CrV3Ta2 in R-3m by r²SCAN => colour CIELAB (L*) 83, colour CIELAB (a*) 0.00, colour CIELAB (b*) -1, colour CIELAB (C*) 1
AlSc2N3 in Pmmm by HSE => density 4.235 g/cm³, mean distance to the nearest neighbour 2.146 Å, lattice constant a 3.075 Å, lattice constant b 4.393 Å, lattice constant c 9.225 Å, mean distance from the Al site to its 6 nearest neighbours 2.154 Å
CuO in P42/mmc by r²SCAN => bulk over shear modulus 5.66, longitudinal sound speed 5.80 km/s, transverse sound speed 2.19 km/s, mean sound speed 2.49 km/s, Debye temperature 336 K, minimum lattice thermal conductivity 1.2 W/(m K) [lab value: CuO (C2/c): Debye temperature = 390 K (calorimetric, low-temperature heat capacity)]
Ga2InSb3 in Cc, In_{Ga} center, lattice site 4a (0.5 0.25 1.0), growth environment most favourable for its incorporation by r²SCAN+rVV10 with HSE06 band edges => formation energy with Fermi level at valence band top (charge 0) 0.05 eV
Mn7CrO16 in P2/m by r²SCAN+U => hole mass (at 5° from a) 2.9 m_e, hole mass (along b) 10 m_e, hole mass (at 5° from the normal to the ab plane) 23 m_e
La2NiSn3 in Cm by r²SCAN => nearest neighbours (Ni–Sn) 2.54 Å, nearest neighbours (La–Sn) 3.22 Å
InTi4MgC2 in P-6m2 by r²SCAN => permittivity at 633 nm (ε1) 6.2, permittivity at 633 nm (ε2) 17
Ni5B2 in C2/c by r²SCAN => shear modulus 86.1 GPa, Young's modulus 232 GPa, Poisson ratio 0.35, density 8.26 g/cm³, hydrostatic bulk modulus 249 GPa, universal anisotropy index 0.86
TlRbO2 in R-3m by r²SCAN => mean Bader basin volume (Rb) 22.3 Å³, mean Bader basin volume (Tl) 16.6 Å³, mean Bader basin volume (O) 14.1 Å³
Mg2Al2Se3S2 in P-3m1 by r²SCAN+rVV10 => energy above hull 1 meV/atom, cohesive energy 4.14 eV/atom, density 3.39 g/cm³
Cu2AgCl6 in P-1 by r²SCAN+U+rVV10 => nearest neighbours (Cu–Cl) 2.27 Å, nearest neighbours (Ag–Cl) 2.47 Å
InMn2CuTe4 in I-42m by TASK => net magnetic moment 0.00 μB per atom
InGe2NbO8 in I-4m2 by r²SCAN => bulk over shear modulus 2.58, longitudinal sound speed 7.48 km/s, transverse sound speed 3.78 km/s, mean sound speed 4.24 km/s, Debye temperature 561 K, minimum lattice thermal conductivity 1.7 W/(m K)
Na5H29I2O24 in P-1 by r²SCAN+rVV10 => formation energy -1.08 eV per atom
ZnSr2As2 in Cmc2_1, holes by r²SCAN + spin-orbit coupling (remark: The undoped crystal's own electrons and holes change the coefficient by 10 μV/K or more up to 10¹⁸ per cm³ at 900 K, and the second set's often at heavier doping and lower temperature too. Those values hang on the gap, and on giving electrons and holes the same relaxation time. r2SCAN usually makes a gap too narrow. HSE06 gives these bands a gap of 1.12 eV) => Seebeck coefficient at 300 K (doping 1e+18 per cm³) 401 μV/K, Seebeck coefficient at 300 K (doping 1e+19 per cm³) 215 μV/K, Seebeck coefficient at 300 K (doping 1e+20 per cm³) 85 μV/K, Seebeck coefficient at 300 K (doping 1e+21 per cm³) 34 μV/K
BaAuInGe2 in I4mm, on the lattice of BaAuAlGe2 by GGA-PBEsol => density of states within about 0.2 eV of the Fermi level 0.331 states/eV per atom, Drude plasma energy (mean over directions) 5.441 eV, Drude plasma energy (in the basal plane) 5.979 eV, Drude plasma energy (along c) 4.160 eV, resistivity times mean free path, ρλ (mean over directions) 15.86 10⁻¹⁶ Ω m², resistivity times mean free path, ρλ (in the basal plane) 13.45 10⁻¹⁶ Ω m²
GaRb5Br6 in C2/m by r²SCAN+rVV10 => electron mass (along a) 0.93 m_e, electron mass (along b) 0.96 m_e, electron mass (normal to the ab plane) 3.0 m_e
Ga2Te3 in R-3m by AM05+SOC => density of states within about 0.2 eV of the Fermi level 0.386 states/eV per atom
Nb2LuK3O8 in P-3m1 by r²SCAN+D3(BJ)-ATM => lowest optical phonon at the zone centre (negative if imaginary) -25.94 cm⁻¹, mean electronic relative permittivity 3.140, long-wavelength refractive index (mean over directions) 1.772, birefringence (extraordinary less ordinary index) 0.035
Sn7HfMg16Ge8P32 in I-4 by r²SCANh => calculated band gap with spin-orbit coupling 2.09 eV, density 3.29 g/cm³, energy above competing phases 29 meV/atom
LiK2As3O9 in Pn-3 by r²SCAN => net magnetic moment 0.00 μB per atom
PtIr2W2B5 in Imm2 by r²SCAN => unscreened plasma energy of free electrons 3.58 eV, least unscreened plasma energy over polarisations 2.48 eV, sunlight absorbed by an opaque piece 44 %, daylight through a 10 nm film 24 %, width of hyperbolic range 0.00 eV, mean interband ε2 from 800 to 2500 nm 38
B8 MgTe, Te_{i} center by DD-RSH-CAM (remark: further charges may be stable) => transition level above valence band (+2/0) 0.15 eV, transition level below conduction band (+2/0) 1.52 eV
BeBaSe2 in I-42d by r²SCANh => formation energy -1.57 eV per atom